r2SCAN meta-GGA predicts that tetragonal ScTi2TaC4 (space group I4/mmm) has an ωp of 3.52 eV, an RMS Fermi velocity of 6.46 ×10⁵ m/s, a resistivity–mean free path product (ρλ) of 26.6 ×10⁻¹⁶ Ω m², a smallest principal plasma frequency of 3.51 eV, an ωp,max of 3.56 eV and a ρλ product along the best axis of 25.3 ×10⁻¹⁶ Ω m².

DFT (PBEsol) gives rhombohedral La2Zn17 (space group R-3m) an average volume per atom of 15.9 A^3/atom. As measured, it has a volume of 16.89 Å³/atom (diffraction).

r2SCAN with HSE06 band edges predicts that F on S's site in CuInSeS (space group Cc) has a trap level Et − Ev (0/+1) of 0.99 eV and a trap depth Ec − Et (0/+1) of 0.01 eV.

r2SCAN+D3(BJ) predicts that WMoS2Se2 (space group P-6m2) has a theoretical minimum vertical band gap of 1.166 eV. As measured, WMoS2Se2 (alloy, P63/mmc) has an optical gap of 1.74 eV (nanostructure, UV-Vis absorbance).

r2SCAN meta-GGA gives monoclinic YMg3Pt2 (space group C2/m) a Fermi-level DOS including spin-orbit effects of 0.44 per eV per atom and a cohesive energy per atom with spin-orbit coupling (SOC) of 4.03 eV/atom.

r2SCAN meta-GGA gives tetragonal YFe2Co9 (space group P4/mbm) a Fermi-level density of states of 0.90 per eV per atom.

r2SCAN+U+rVV10 gives CuZn2V2O8 (space group P-1) a magnetic moment of 0.00 μB per atom.

r2SCAN with HSE06 band edges predicts that interstitial H in wurtzite-derived zinc silicon nitride (in the growth that favours it most) has a formation energy at the VBM for charge state +1 of -0.58 eV and a formation energy at the VBM for charge state -1 of 6.41 eV.

r2SCAN meta-GGA gives Ra2SmBiO6 (space group Fm-3m) an electron band mass of 0.44 mₑ.

r2SCAN meta-GGA gives Na2LiUS4 (space group P2/m) an electron effective mass mn* (density of states) of 7.8 mₑ, a 300 K effective density of conduction-band states NC of 5.5e+20 cm⁻³, an energy difference from the first conduction band to the next with the same spin of 0.01 eV, a valence-band density-of-states effective mass of 29 mₑ, an effective valence band density of states (300 K) of 3.9e+21 cm⁻³ and an energy separation to the next valence band of the same spin of 0.30 eV.

r2SCAN meta-GGA predicts that VMo7 (space group P4/mmm) has a worst-axis ρ0λ of 8.39 ×10⁻¹⁶ Ω m².

HISS predicts that stannite Cu2ZnGeTe4 has a theoretical band gap of 0.61 eV.

HSE06 hybrid DFT gives triclinic CsLiCuBr4 (space group P-1) a theoretical minimum direct energy gap of 2.13 eV.

r2SCAN with spin–orbit coupling gives electrons in the conduction band of rhombohedral YSc(BO3)2 (space group R-3) a max. power factor/τ (T = 300 K) of 15 ×10¹⁰ W/(m K² s), a max. power factor/τ (T = 600 K) of 27 ×10¹⁰ W/(m K² s) and a max. power factor/τ (T = 900 K) of 30 ×10¹⁰ W/(m K² s).

vdW-DF3-opt2 predicts that As substituting for Se in CuGePSe (space group R3m) (1 in 13) (remark: doubtful: it includes the strain energy of another functional's geometry) has a substitution energy of 0.85 eV.

r2SCAN with spin–orbit coupling gives holes in cubic perovskite CsCdF3 (space group Pm-3m) a max. power factor/τ (T = 300 K) of 34 ×10¹⁰ W/(m K² s), a max. power factor/τ (T = 600 K) of 62 ×10¹⁰ W/(m K² s) and a max. power factor/τ (T = 900 K) of 84 ×10¹⁰ W/(m K² s).

HSE06 with spin–orbit coupling gives electrons in the conduction band of rhombohedral K2Sn(NH2)6 (space group R-3) a Seebeck coefficient (1e+18 cm⁻³ doping, 300 K) of -392 μV K⁻¹, a Seebeck coefficient (1e+19 cm⁻³ doping, 300 K) of -202 μV K⁻¹ and a Seebeck coefficient (1e+20 cm⁻³ doping, 300 K) of -63 μV K⁻¹.

r2SCAN meta-GGA gives rhombohedral MgCdIn4S8 (space group R3m) an average volume per atom of 22.8 A^3/atom.

r2SCAN+U+rVV10 gives CsRbNiI4 (space group P21/m) a distance to the convex hull of 18 meV/atom, a crystallographic density Dx of 4.38 g/cm^3 and a formation energy with SOC of -1.094 eV/atom.

r2SCAN meta-GGA gives tetragonal La2Zn2SbAsO2 (space group P4mm) a √⟨u²⟩ per Cartesian component for La at 0 K of 0.035 Å, a √⟨u²⟩ per Cartesian component for Zn at 0 K of 0.050 Å, a √⟨u²⟩ per Cartesian component for Sb at 0 K of 0.040 Å, a √⟨u²⟩ per Cartesian component for As at 0 K of 0.045 Å and a √⟨u²⟩ per Cartesian component for O at 0 K of 0.058 Å.

r2SCAN with spin–orbit coupling gives holes in the valence band of monoclinic Ba(ClO3)2·H2O (space group C2/c) (remark: The holes are so heavy that they may hop rather than move in bands, which the calculation assumes) a Seebeck coefficient (1e+18 cm⁻³ doping, 900 K) of 834 μV K⁻¹, a Seebeck coefficient (1e+19 cm⁻³ doping, 900 K) of 636 μV K⁻¹, a Seebeck coefficient (1e+20 cm⁻³ doping, 900 K) of 438 μV K⁻¹ and a Seebeck coefficient (1e+21 cm⁻³ doping, 900 K) of 238 μV K⁻¹.

HSE06 with spin–orbit coupling gives electrons in SrNiTeO6 (space group P312) a max. power factor/τ (T = 300 K) of 13 ×10¹⁰ W/(m K² s), a max. power factor/τ (T = 600 K) of 25 ×10¹⁰ W/(m K² s) and a max. power factor/τ (T = 900 K) of 28 ×10¹⁰ W/(m K² s).

r2SCAN+U predicts that Li2Mn3RhO8 (space group C2/m) has a distance to the convex hull of 1 meV/atom and a crystallographic density Dx of 4.76 g/cm^3.

r2SCAN meta-GGA predicts that spinel ZnGa2O4 (space group Fd-3m) has a crystallographic density Dx of 6.18 g/cm^3, a formation energy with respect to competing phases of -54 meV/atom and a crystal binding energy relative to isolated atoms of 4.66 eV/atom. When it is measured, the density is 6.08 g/cm³ (spinel, X-ray density).